Within r²SCAN, LaScAl (P4/nmm) is found to have an absolute value of the nuclear quadrupole coupling constant of scandium of 3.21 MHz, a maximum scandium nuclear quadrupole resonance (NQR) frequency of 0.687 MHz, an electric field gradient (EFG) V_zz at aluminum nuclei of -1.71 ×10²¹ V/m², a η_Q(Al) of 0.00, an absolute value of the nuclear quadrupole coupling constant of aluminum of 6.07 MHz and a maximum aluminum nuclear quadrupole resonance (NQR) frequency of 1.82 MHz.
Within r²SCAN, Mn substituting for Ir in IrCoPt (I4mm) (1 in 18) (remark: doubtful) is found to have a total magnetic moment per cell of 2.835 Bohr magnetons.
a (001)-oriented Sr2ZrTiO6 surface (I4/m) (ZrTiO4-terminated, with Sr2O2 beneath, from the bulk band edges) was studied in r²SCAN, where its E_vac − E_VBM equals 6.0 eV.
The (110) surface of MoCoGa (F-43m) (7.9 Å film) was studied in MACE-MPA-0 (machine-learned potential), where its E_surf equals 2.0 J/m2.
Within revTPSS, MgSc3O (Pm-3m) (shear strain of +4.5% between the [110] and [001] directions) is found to have a near-Fermi-level density of states (DOS, window half-width ≈ 0.2 eV) of 0.549 states/eV per atom, an energy difference ΔE with respect to the unstrained lattice of 8.603 meV/atom and a shear stress component of 3.430 GPa.
Within r²SCAN, half-Heusler YAuSn (F-43m) is found to have an elastic stiffness constant C11 of 144 GPa, an elastic stiffness constant C12 of 62.0 GPa and an elastic stiffness constant C44 of 49.9 GPa.
In2Al3As3Bi2 (R3m) was studied in r²SCAN, where its heat of formation equals -0.2 eV/atom.
a (100)-oriented rocksalt titanium nitride surface (Fm-3m) (slab: large) was studied in r²SCAN, where its r2SCAN-calculated nitrogen adsorption energy ΔE_N equals 1.16 eV.
infinite-layer YNiO2 (P4/mmm) was studied in GGA-PBEsol, where its transverse elastic wave velocity in the polycrystal equals 3.486 km/s and its Debye temperature (elastic) equals 519.0 K.
Nb6Mo4CoRu (I4/mmm) was studied in HSE06, where its near-Fermi-level density of states (DOS, window half-width ≈ 0.4 eV) equals 0.574 states/eV per atom, its spin polarization around the Fermi energy equals 10.81 %, its largest atomic spin magnetic moment equals 1.881 Bohr magnetons and its mixing energy relative to Nb3Mo2Co and Nb3Mo2Ru in the P4/mmm structure equals -84.78 meV/atom.
Cu2IrHg (P4/mmm) was studied in HSE03, where its volume per atom equals 14 Å3/atom.
melt-quenched amorphous Hf18.8Y12Sc5.4O63.8 was studied in r²SCAN (remark: a learned potential made the glass), where its static relative permittivity ε_r equals 19.9.
Nb2Se2S (P2_1/m) was studied in r²SCAN, where its Im ε_inter at ħω = 3 eV equals 11 and its Im ε_inter at ħω = 5 eV equals 11.
La4ON3 (Cmmm) was studied in r²SCAN, where its shear modulus of elasticity equals 70.5 GPa, its Young's modulus E equals 180 GPa, its Poisson coefficient equals 0.27, its ρ equals 7.00 g cm⁻³, its bulk modulus equals 133 GPa and its A_U equals 0.02.
IrIBr6 (C2/m) was studied in r²SCAN+rVV10, where its Im ε_inter at ħω = 3 eV equals 4.1 and its Im ε_inter at ħω = 5 eV equals 2.5.
Within r²SCAN, HfPdAu6 (C2/m) is found to have a ρ × λ (worst axis) of 16.8 ×10⁻¹⁶ Ω m².
Within HSE06, Mg_Al–Ge_Al in wurtzite aluminum nitride is found to have a metastable (-/2-) level relative to the valence band maximum of 4.77 eV and a metastable (-/2-) level's depth below the conduction band minimum of 0.83 eV.
Within r²SCAN, SrLa2SnN4 (Cmcm) is found to have an E above hull of 73 meV/atom, a cohesive energy of 4.95 eV/atom, a ρ of 6.15 g cm⁻³ and a spin-orbit-corrected formation energy per atom of -0.938 eV/atom.
Within HSE06, a Cl_O center in Bi6ZnO7(PO4)2 (C2) (4c position, (x, y, z) = (0.07, 0.91, 0.71)) (remark: further charges may be stable) is found to have a (+/0) level relative to the valence band maximum of 3.37 eV, a (+/0) level's depth below the conduction band minimum of 0.69 eV, a (0/-) level relative to the valence band maximum of 3.89 eV and a (0/-) level's depth below the conduction band minimum of 0.17 eV.
Within r²SCAN with HSE06 band edges, a P_Si center in Ga2Si2O7 (P2_1/c) is found to have a (+/0) level relative to the valence band maximum of 5.11 eV and a (+/0) level's depth below the conduction band minimum of 0.72 eV.
NiIn3 (Pnma) was studied in r²SCAN, where its Im ε_inter at ħω = 3 eV equals 20 and its Im ε_inter at ħω = 5 eV equals 4.2.
Within r²SCAN, MnIrPtGa (I-4m2) is found to have a g(E_F) of 0.20 per eV per atom.
Within r²SCAN+rVV10, amorphous Hf64Lu36 oxynitride with 50% N (remark: a learned potential made the glass; this method failed its lab check; its conductivities tend to be low) is found to have a thermal conductivity (Allen-Feldman, 600 K) of 0.870 W/mK.
Within r²SCAN + SOC, valence-band holes in calcium nitride bromide (R-3m) (remark: The holes are so heavy that they may hop rather than move in bands, which the calculation assumes) is found to have a Seebeck coefficient at 900 K and a carrier concentration of 1e+18 cm⁻³ of 941 μV/K, a Seebeck coefficient at 900 K and a carrier concentration of 1e+19 cm⁻³ of 743 μV/K, a Seebeck coefficient at 900 K and a carrier concentration of 1e+20 cm⁻³ of 545 μV/K and a Seebeck coefficient at 900 K and a carrier concentration of 1e+21 cm⁻³ of 346 μV/K.
Within HISS, Ca2AuZn2 (Immm) is found to have a computed electronic band gap of 0.0 eV.
Within r²SCAN + SOC, valence-band holes in MgCd2S3 (Cmc2_1) is found to have a Seebeck coefficient at 300 K and a carrier concentration of 1e+18 cm⁻³ of 614 μV/K, a Seebeck coefficient at 300 K and a carrier concentration of 1e+19 cm⁻³ of 418 μV/K, a Seebeck coefficient at 300 K and a carrier concentration of 1e+20 cm⁻³ of 231 μV/K and a Seebeck coefficient at 300 K and a carrier concentration of 1e+21 cm⁻³ of 87 μV/K.
ScFe4Ga8 (I4/mmm) was studied in r²SCAN, where its elastic stiffness constant C11 equals 202 GPa, its elastic stiffness constant C12 equals 67.7 GPa, its elastic stiffness constant C13 equals 48.7 GPa, its elastic stiffness constant C33 equals 221 GPa, its elastic stiffness constant C44 equals 53.1 GPa and its elastic stiffness constant C66 equals 45.5 GPa.
Within SCAN, beta-tellurium trioxide is found to have a computed maximum bandgap in the neighbourhood of the Fermi energy of 1.813 eV and a computed energy gap between occupied and unoccupied states of 1.813 eV. Experimentally, it has a band gap of 3.25 eV (VF3-type rhombohedral (phase I, beta-TeO3), powder).
Within r²SCAN, Ba6Rh2Ag (P-31m) is found to have a bulk modulus of 16.8 GPa.
Na3Tl2InO6 (C2/m) was studied in r²SCAN, where its heat of formation equals -1.4 eV/atom.
WFe4Pt (F-43m) was studied in r²SCAN, where its DOS at the Fermi level (SOC included) equals 0.79 per eV per atom and its cohesive energy per atom with spin-orbit coupling (SOC) equals 5.18 eV/atom.
Within SCAN, Co4CuAg (P4/mmm) (remark: doubtful: it includes the strain energy of another functional's geometry) is found to have a heat of formation of 0.2 eV/atom.